First-principles data

- Li<sub>4</sub>MoO<sub>5</sub> in P-1: HSE static relative permittivity 22.9
- fluorite CdF2 in Fm-3m: PBEsol+D3(BJ) m<sub>e</sub>* 0.37 m0 [experiment: electron mass = 0.4 m_e]
- Cs2AgBiCl6 double perovskite in Fm-3m, at 2 GPa: GGA-PBEsol unit-cell edge length a 10.48 Å, theoretical density 4.595 g/cm^3, average nearest-neighbor distance 2.811 Å, shortest Cs–neighbor distance in the first coordination shell 3.704 Å, d<sub>max</sub> from Cs to its first coordination shell 3.704 Å, volumetric strain -5.458 % [experiment: Cs2AgBiCl6 (cubic double perovskite, Fm-3m) at ambient pressure: a = 10.793 Å (single crystal, 298 K, single-crystal X-ray diffraction)]
- Hf<sub>2</sub>ReRu<sub>3</sub>Si<sub>2</sub> in Pn-3m: GGA-PBE E<sub>f</sub> -0.56 eV per atom
- CaNb2O4 in Pbcm: r²SCAN, from the elastic constants polycrystalline P-wave velocity V<sub>P</sub> 7.20 km s⁻¹, transverse elastic wave velocity v<sub>t</sub> of the polycrystalline material 4.01 km s⁻¹, Θ<sub>D</sub> (elastic) 556 K
- B<sub>5</sub>Se<sub>9</sub>Cl<sub>3</sub> in P1: r²SCAN+rVV10 total magnetic moment per atom 0.00 μB per atom
- In2Te3 in R-3m, sheet, 1 layer: vdW-DF-cx cleavage energy 0.43 J/m^2
- BN in F-43m, at 6 GPa: GGA-PBEsol unit-cell edge length a 3.589 Å, theoretical density 3.565 g/cm^3, average nearest-neighbor distance 1.554 Å, shortest B–neighbor distance in the first coordination shell 1.554 Å, d<sub>max</sub> from B to its first coordination shell 1.554 Å, volumetric strain -1.502 % [experiment: BN (cubic, F-43m) at ambient pressure: a = 3.616 Å (300 K), density = 3.48 g/cm³ (theoretical full density)]
- Li<sub>4</sub>Fe<sub>3</sub>O<sub>8</sub> in P4<sub>1</sub>32: r²SCAN+U site magnetic moment (max.) 3.33 μ_B, magnetization 0.00 T, energetic preference for ferromagnetism over the lowest-lying alternative ordering -10 meV per magnetic atom
- ordered Rb<sub>0.5</sub>Li<sub>0.5</sub>F in C2/c: DD-r²SCANH with spin-orbit coupling theoretical energy gap 12.37 eV
- Hg<sub>3</sub>Te<sub>2</sub>I<sub>2</sub> in C2, without spin polarization: r²SCAN+rVV10 theoretical density 7.42 g/cm^3, cohesive energy E<sub>c</sub> 1.74 eV per atom [experiment: Hg3Te2I2 (monoclinic, C2/c): density = 7.508 g/cm³ (calculated from X-ray cell)]
- LiCu4BiO4 in C2, -1.5% biaxial strain in the (001) plane: GGA-PBEsol d<sub>max</sub> from Li to its first coordination shell 2.067 Å, out-of-plane strain ε<sub>⊥</sub> for the (001) orientation 1.331 %